* LaNbO4 (I41/amd): PBE calculated electronic band gap 4.20 eV; vs expt.: LaNbO4 (C2/c): optical gap = 4.35 eV (from a fit that allows for excitons, at an unstated temperature, by diffuse reflectance, on a powder)
* Ca2SbBr (11-20) surface (P-6m2), 10.6 Å thick: PET-OMat-S (machine-learned potential) γ_surf 0.12 J m-2
* SrSi3N4 (P31c): r²SCAN density 3.81 g/cm^3, energy of cohesion 5.51 eV/atom
* AuPd2In (P-3m1), fixed AuAg2In cell: PBEsol bulk resistivity × MFP, directional mean 11.29 10⁻¹⁶ Ω m², resistivity–mean free path product in the basal plane 9.779 10⁻¹⁶ Ω m², ρλ figure of merit for c-axis transport 16.31 10⁻¹⁶ Ω m², ν (Hill average) 0.374, isotropic aggregate V_P 3.108 km/s, transverse elastic wave velocity in the polycrystal 1.396 km/s
* KBaFeH7 (P-4), no spin: r²SCAN density 3.11 g/cm^3, energy of cohesion 2.72 eV/atom
* V3Ga2Al7 (Fmmm): r²SCAN density 4.64 g/cm^3, energy of cohesion 4.04 eV/atom, N(E_F) 0.181 per eV per atom
* SrMn2Sb2 (P-3m1): r2SCAN+rVV10 maximum atomic magnetic moment μ_max 4.24 Bohr magnetons, saturation magnetization 0.00 T
* half-Heusler VFeSb: WC calculated lowest direct bandgap 0.970 eV